Calculated properties

According to MGGAC, WCr3B4 in Pc, #7 (+1.2% biaxial strain parallel to (001)) has a density of states within about 0.4 eV of the Fermi level of 0.545 states/eV per atom.

In the lab, TaInO4 (P2/c) shows a volume of 11.98 Å³/atom (diffraction). According to optB88-vdW, TaInO4 in Cmcm, #63 has a volume of 15.1 Å³ per atom.